{"formula": "As1 Br1 F10", "sg": "P-1", "xc": "r²SCAN+rVV10", "formation enthalpy [eV atom⁻¹]": -1.6}
{"formula": "Ga1 Mn1", "sg": "R-3m", "case": "300 K", "xc": "r2SCAN", "phonon frequency at 50% of cumulative κ_lat (grain size 100 nm) [cm-1]": 52, "phonon frequency at 90% of cumulative κ_lat (grain size 100 nm) [cm-1]": 168}
{"formula": "MgMnIr2", "sg": "P4/mmm", "xc": "r2SCAN", "average volume per atom [Å³ per atom]": 14}
{"formula": "Cu1 Pt6 Sb1", "sg": "P4/mmm", "xc": "r2SCAN", "formation enthalpy [eV atom⁻¹]": -0.2}
{"formula": "Ag2 Cu7", "sg": "I4/mmm", "xc": "r2SCAN", "mean interband ε″ (800–2500 nm)": 7.0}
{"formula": "K2Li2CeSe4", "sg": "C2/m", "xc": "r²SCAN+rVV10", "energy above hull (E_hull) [meV atom⁻¹]": 1, "energy of cohesion [eV atom⁻¹]": 3.88, "ρ [g/cc]": 3.89}
{"formula": "Ba3Cu3Zn8", "sg": "Immm", "xc": "r2SCAN", "average volume per atom [Å³ per atom]": 22}
{"formula": "MgY2O4", "sg": "Cmcm", "xc": "r2SCAN", "formation enthalpy [eV atom⁻¹]": -3.4}
{"formula": "Cl2 K5 Na1 O12 S4", "sg": "P4/mnc", "xc": "r2SCAN", "size of the S NMR quadrupolar coupling C_Q [MHz]": 0.623, "highest zero-field quadrupole resonance frequency of the S nuclei [MHz]": 0.312, "zz component of the Cl electric-field-gradient tensor in its principal axis system [×10²¹ V/m²]": 0.30, "EFG asymmetry parameter η at the Cl site": 0.00, "size of the Cl NMR quadrupolar coupling C_Q [MHz]": 0.600, "highest zero-field quadrupole resonance frequency of the Cl nuclei [MHz]": 0.300}
{"formula": "Ag2 Cd1 Ge1 O3 Se1", "sg": "Cm", "xc": "HSE06", "calculated band gap [eV]": 0.8}
{"formula": "Ce1 I1 Si1", "sg": "P-3m1", "xc": "r²SCAN+rVV10", "average QTAIM atomic volume of Ce [Å3]": 22.0, "average QTAIM atomic volume of Si [Å3]": 21.2, "average QTAIM atomic volume of I [Å3]": 44.8}
{"formula": "Ni1 Pt3(10-10) slab", "sg": "P63/mmc", "case": "terminated by 2 Pt, with NiPt beneath", "xc": "r2SCAN", "sphere-integrated magnetic moment of the topmost nickel atoms [μB]": 1.15}
{"formula": "h-BN", "case": "carbon–boron complex (CN–BN)", "xc": "HSE06", "remark": "B_N–C_N(-3) may not be converged", "ε(2-/3-) − E_v [eV]": 5.27, "E_c − ε(2-/3-) [eV]": 0.28}
{"formula": "Br2 O1 V1", "sg": "Immm", "case": "two-dimensional (2D) nanosheet, layer count 2", "xc": "HSE06+D3(BJ)", "calculated band gap [eV]": 1.1}
{"formula": "I3 Sc1", "sg": "R-3", "case": "two-dimensional (2D) nanosheet, layer count 3", "xc": "HSE06+D3", "cleavage energy [J/m²]": 0.1}
{"formula": "Ruddlesden-Popper SrLa2Al2O7", "sg": "I4/mmm", "xc": "r2SCAN", "size of the La NMR quadrupolar coupling C_Q [MHz]": 60.6, "highest zero-field quadrupole resonance frequency of the La nuclei [MHz]": 13.0, "zz component of the Al electric-field-gradient tensor in its principal axis system [×10²¹ V/m²]": 1.42, "EFG asymmetry parameter η at the Al site": 0.00, "size of the Al NMR quadrupolar coupling C_Q [MHz]": 5.02, "highest zero-field quadrupole resonance frequency of the Al nuclei [MHz]": 1.51}
{"formula": "C5 Ti3 V2", "case": "(010) slab, thickness ~8 Å, Cr replacing the outermost Ti atoms", "xc": "PBEsol", "N(E) within ~0.2 eV of E_F [states/eV per atom]": 0.643, "spin polarization near the Fermi level [%]": 1.02}
{"formula": "M'-YTaO4", "sg": "P2/c", "xc": "HSE06", "static dielectric constant ε_0": 16}
{"formula": "Mo1 S4 W1", "sg": "Cmm2", "xc": "r²SCAN+rVV10", "calculated direct band gap [eV]": 1.80, "calculated band gap in the presence of spin-orbit coupling [eV]": 1.02, "experiment": "Mo0.5W0.5S2 (alloy, 2H, P63/mmc): smallest direct gap = 1.94 eV (80 K, reflectance spectroscopy); Mo1 S4 W1 (alloy, P63/mmc): band gap = 1.4 eV (photoluminescence at ambient conditions)"}
{"formula": "Ag3 Cr1 S4", "sg": "I-42m", "case": "sulfur-site bromine (BrS), 1 out of 16", "xc": "PET-OMat-S (machine-learned potential)", "ΔE_sub [eV]": -0.4}
{"formula": "langasite-type Ca3Ga3Si2TaO14", "xc": "r2SCAN", "remark": "without LO-TO splitting", "highest optical phonon frequency at Γ [cm-1]": 998}
{"formula": "MgAg4Au5", "sg": "P4/mmm", "xc": "r2SCAN", "mean Bader charge on magnesium atoms [e]": 1.64, "mean Bader charge on silver atoms [e]": 0.19, "mean Bader charge on gold atoms [e]": -0.48}
{"formula": "Na3Sc3TeSe8", "sg": "R-3m", "xc": "r²SCAN+rVV10", "shortest Sc–Se bond length [angstrom]": 2.71, "shortest Te–Se bond length [angstrom]": 2.79, "shortest Na–Se bond length [angstrom]": 2.96}
{"formula": "O12 P4 Ti1", "sg": "Pbcn", "xc": "r2SCAN", "energy above hull (E_hull) [meV atom⁻¹]": 18, "energy of cohesion [eV atom⁻¹]": 5.51, "ρ [g/cc]": 2.56}
{"formula": "Ti2Ni4AlGa", "sg": "P4/mmm", "xc": "PET-OMat-S (machine-learned potential)", "K_0 [GPa]": 158}
{"formula": "In3SbTe2", "sg": "P-3m1", "xc": "r²SCAN+rVV10", "unscreened Drude plasma energy [eV]": 5.75, "lowest plasmon excitation energy [eV]": 14.18, "solar absorptance at zero transmittance [%]": 40, "T_lum (film thickness 10 nm) [%]": 15, "hyperbolic spectral bandwidth Δ(ħω) [eV]": 0.00, "mean interband ε″ (800–2500 nm)": 13}
{"formula": "CaLuHf2N4", "sg": "P2/m", "xc": "r2SCAN", "variation of reflectance R with polarisation at 633 nm [points]": 3, "mean imaginary relative permittivity ε″ due to interband transitions in the 800–2500 nm range": 0.7, "mean absorption cross section per unit volume of a small sphere in water at wavelengths from 700 to 1350 nm [μm² per μm³]": 36.2, "mean absorption cross section per unit volume of a small sphere in water at wavelengths from 400 to 700 nm [μm² per μm³]": 4.1}
{"formula": "C4 Ni3 O12 Sr1", "sg": "R32", "case": "300 K", "xc": "r²SCAN+U", "a-axis lattice thermal conductivity of a single 100 nm grain [W/m·K]": 2.3, "lattice thermal conductivity κ_L of an individual 100 nm crystallite along the b axis [W/m·K]": 2.3, "single-grain lattice thermal conductivity κ_l (c axis, 100 nm grain) [W/m·K]": 2.4}
{"formula": "F7 O4 Y5", "sg": "Aea2", "xc": "r²SCAN shifted to the HSE06 gap", "lowest photon energy with direct absorption coefficient α_dir ≥ 1 μm⁻¹ [eV]": 7.42, "calculated offset of the absorption onset above the band gap [eV]": 0.44, "lowest photon energy with direct absorption coefficient α_dir ≥ 10 μm⁻¹ [eV]": 7.67, "direct optical absorption coefficient α at λ = 589 nm [per μm]": 0.00, "limiting efficiency of a 0.5-micrometre-thick solar cell based on the direct absorption spectrum [%]": 0.0}
{"formula": "Ca1 Cl2 Cs2 I2", "sg": "I4/mmm", "case": "[100] axis strained uniaxially by +3%", "xc": "r2SCAN", "minimum optical phonon frequency ω_min at the Γ point (imaginary modes negative) [cm-1]": 29.95, "mean high-frequency relative permittivity": 2.814, "orientationally averaged refractive index in the long-wavelength limit": 1.677}
{"formula": "Ca2PtCu3Ge4", "sg": "P-4m2", "xc": "r2SCAN", "Drude plasma frequency [eV]": 5.57, "rms electron group velocity at E_F [×10⁵ m/s]": 7.12, "ρλ [×10⁻¹⁶ Ω m²]": 12.0, "lowest Drude plasma frequency [eV]": 4.06, "largest intraband plasma frequency [eV]": 6.18, "ρλ product along the best axis [×10⁻¹⁶ Ω m²]": 9.79}
{"formula": "La3ZrZn4", "sg": "P4/mmm", "xc": "r2SCAN", "T_ord (mean field) [K]": 64, "paramagnetic Curie–Weiss temperature [K]": -64, "energy width of the spin-wave spectrum [meV]": 57}